CaMg5P4 [P-3m1], (11-20) surface, 8.4 Å film by LDA => surface electron affinity 3.39 eV
NbPd3(001)/AlAs(110) interface by r²SCAN+rVV10 (remark: this method failed a lab check: work of separation) => work of separation 2.57 J/m²
Bi2MgO6 [P42/mnm], (001)-plane biaxial strain: +1% by rMS-RPBEl => calculated band gap 0.00 eV [experiment: unstrained Bi2MgO6 (trirutile, P42/mnm): band gap 1.66 eV (powder, UV-Vis diffuse reflectance)]
PtCuF6 [P-1] by HSE06 (remark: the magnetic order is undecided) => net magnetic moment 0.12 μB per atom
monoclinic ZrO2 [P21/c], Sc on Zr's site next to Si on Zr's site by PBE0 (remark: some electrons of Sc_Zr–Si_Zr(-2) may be the host's own) => transition level above valence band (-1/-2) 5.24 eV
Sb4SSeTe4 [Pm] by PET-OMAD-S+D3(BJ) (machine-learned potential) (remark: without LO-TO splitting) => highest zone-center phonon frequency 207 cm⁻¹
HfVSi2O7 [C2] by r²SCAN with spin–orbit coupling => orbital moments (spins along b, V) -0.031 μB
Ir2NpP2 [P4/nmm] by r2SCAN => calculated band gap 0.00 eV